Computed values

According to PBE0, HfSiO4 in P6422 has a volume of 18.8 Å³/atom. As measured, HfSiO4 (I41/amd) has a volume of 10.73 Å³/atom (diffraction). At the r2SCAN and r2SCAN+rVV10 level, Al2MgTeSe3 in P1 (remark: signs depend on the cell's orientation) shows an ions' part of the Pockels coefficient (r41) of -0.14 pm/V, an ions' part of the Pockels coefficient (r52) of -0.08 pm/V, an ions' part of the Pockels coefficient (r63) of 0.15 pm/V, an ions' part of the Pockels coefficient (r11) of -0.27 pm/V, an ions' part of the Pockels coefficient (r53) of -0.17 pm/V and an ions' part of the Pockels coefficient (r23) of -0.04 pm/V. At the r2SCAN with HSE06 band edges level, a V_F center in PdRb2F6 in Fm-3m shows a transition level above valence band (0/-1) of 4.33 eV and a transition level below conduction band (0/-1) of 0.28 eV. According to r2SCAN meta-GGA, Gd(SO4)F in Pnma has a gap slope with pressure of 78.0 meV/GPa, a theoretical gap slope with log volume of -8.05 eV, a theoretical least direct gap slope with log volume of -8.05 eV, a log moment slope with log volume of 0.01 and a hydrostatic bulk modulus of 103 GPa. According to r2SCAN meta-GGA, AuPd6Sr2Ge in C2/m has an interband ε2 (0.5 eV) of 38, an interband ε2 (0.75 eV) of 24, an interband ε2 (1 eV) of 18, an interband ε2 (1.25 eV) of 17, an interband ε2 (1.5 eV) of 20 and an interband ε2 (2 eV) of 21. At the HSE12+SOC level, La2YGe in P4/mmm shows a theoretical band gap of 0.00 eV. According to HSE06 hybrid DFT, Al2Sr3Sb4 in C2/c has a theoretical least direct gap of 1.18 eV, a theoretical band gap with spin-orbit coupling of 0.97 eV and a theoretical least direct gap with spin-orbit coupling of 1.08 eV. At the r2SCAN+rVV10 with HSE06 band edges level, a Se_Zn center in ZnMgSe2 in Pmn21 (in the growth environment that most promotes this defect) shows a formation energy with Fermi level in mid gap of 1.81 eV. At the r2SCAN meta-GGA level, Nd2SiO5 in P21/c shows a nearest neighbours (Si–O) of 1.60 Å and a nearest neighbours (Nd–O) of 2.35 Å. According to r2SCAN meta-GGA, IrCuF6 in C2/c has a sizes of spin moments (with spin-orbit coupling, Cu) of 0.74 μB. At the AM05 level, a Sb_Si center in Zr5Si3 in P-31m (1 in every 18 substituted) (remark: doubtful: it includes the strain energy of another functional's geometry) shows a substitution energy of 0.46 eV. According to r2SCAN+U, Cr8O21 in P1 has a bulk modulus of 27 GPa. At the r2SCAN+D3(BJ) level, Ca2LaN2 in R-3m shows a volume of 21.9 Å³/atom. At the r2SCAN+U+rVV10 level, MnNa3K3I8 in R-3m shows a field gradient Vzz (K) of -0.92 ×10²¹ V/m², a field gradient's asymmetry (K) of 0.35, a quadrupole coupling size (K) of 1.34 MHz, a highest NQR line (K) of 0.684 MHz, a field gradient Vzz (Na) of 0.175 ×10²¹ V/m² and a field gradient's asymmetry (Na) of 0.42. At the HSE06 hybrid DFT level, AgYSrTe2S in Cmcm shows a theoretical band gap of 1.58 eV. At the r2SCAN meta-GGA level, the C 1s core level of C in Fd-3m (reference: graphite, in space group 194) shows a binding energy from the valence band top of 284.62 eV, a binding energy shift of 0.22 eV, an initial state part of the shift of -0.20 eV and a screening part of the shift of 0.42 eV. According to r2SCAN meta-GGA, Sc2ZrGaN in P4/mmm has an interband ε2 (3 eV) of 16 and an interband ε2 (5 eV) of 8.1. According to r2SCAN meta-GGA, CuAu-ordered InGaP2 in P-4m2 has a mean electron mass of 0.12 m_e. Experimentally, InGaP2 (alloy, F-43m) has an electron mass of 0.092 m_e (film, optically detected cyclotron resonance). At the r2SCAN meta-GGA level, Ta2Ca2O7 in Fd-3m (300 K) shows a cubic forces at classical thermal displacements percent of harmonic of 15, a four phonon percent of heat carrying phonons scattering of 17 and a tunnelling percent of conductivity of 19. At the r2SCAN meta-GGA level, the Mn6TmGe6 (20-21) surface in P6/mmm shows a surface energy of 1.46 J/m2. At the r2SCAN meta-GGA level, Mg4Ir2InGe in P-6m2 shows a reflectance (450 nm) of 43 %, a reflectance (550 nm) of 50 %, a reflectance (633 nm) of 57 % and a reflectance (650 nm) of 56 %. At the r2SCAN+U and HSE06 level, WTaMnO6 in P42nm shows a largest longitudinal e of 0.16 C/m², a largest longitudinal d of 1.3 pC/N, a largest shear d of 2.5 pC/N, a size of hydrostatic d of 2.7 pC/N, a largest longitudinal g of 5.8 mV m/N and a largest thickness coupling k2 of 0.0 %. According to r2SCAN+rVV10, the (100) surface of Na3GeTe3 in P21/c (ending in Na over Te, from the bulk band edges) has a surface electron affinity of 2.84 eV. According to r2SCAN+rVV10, Ag3BaSb2 in P-3m1 has a plasma frequency of 3.31 eV, a rms Fermi velocity of 4.51 ×10⁵ m/s, a resistivity times mean free path of 21.9 ×10⁻¹⁶ Ω m², a lowest plasma frequency of 2.83 eV, a highest plasma frequency of 3.52 eV and a resistivity times mean free path along best axis of 20.1 ×10⁻¹⁶ Ω m². According to RS-DDH, Zn4InGaO7 in P63/mmc (+3% uniaxial strain along [1-100], other dimensions held) has a theoretical band gap of 3.25 eV. In the lab, Zn4InGaO7 (amorphous) shows an optical gap of 2.85 eV (298 K, nominal target composition, film Zn content differs, Tauc plot). At the r2SCAN meta-GGA level, Sr2NiZn3Ga4 in P-4m2 shows a states at the Fermi level of 0.48 per eV per atom. According to HSE06 + spin-orbit coupling, electrons in NaI·2H2O in P-1 has a Seebeck coefficient at 900 K (doping 1e+18 per cm³) of -515 μV/K, a Seebeck coefficient at 900 K (doping 1e+19 per cm³) of -319 μV/K and a Seebeck coefficient at 900 K (doping 1e+20 per cm³) of -141 μV/K. According to r2SCAN+rVV10, InIr2Te3 in P-3m1 has a mean interband ε2 from 800 to 2500 nm of 32. According to r2SCAN meta-GGA, Ti4MoC5 in R-3m has a resistivity times mean free path along worst axis of 24.0 ×10⁻¹⁶ Ω m². According to r2SCAN+U, NiGeAsO6 in P-31c has a plasma frequency of 1.34 eV, a rms Fermi velocity of 1.53 ×10⁵ m/s, a resistivity times mean free path of 45.0 ×10⁻¹⁶ Ω m², a lowest plasma frequency of 1.02 eV, a highest plasma frequency of 1.82 eV and a resistivity times mean free path along best axis of 26.3 ×10⁻¹⁶ Ω m². According to r2SCAN meta-GGA, CaFe2O4-type Y2SrO4 has a vibrational free energy (50 K) of 53 meV/atom, a vibrational free energy (100 K) of 52 meV/atom, a vibrational free energy (200 K) of 41 meV/atom, a vibrational free energy (298 K) of 22 meV/atom, a vibrational free energy (600 K) of -76 meV/atom and a vibrational free energy (1000 K) of -263 meV/atom. At the r2SCAN meta-GGA level, Ba8PdAu4 in R-3m shows an electrons per atom (filled shells, Ba 5p) of 6.0, a band centre from the Fermi level (filled shells, Ba 5p) of -14.47 eV, an electrons per atom (filled shells, Pd 4d) of 9.7, a band centre from the Fermi level (filled shells, Pd 4d) of -2.69 eV, an electrons per atom (filled shells, Au 5d) of 9.8 and a band centre from the Fermi level (filled shells, Au 5d) of -4.88 eV.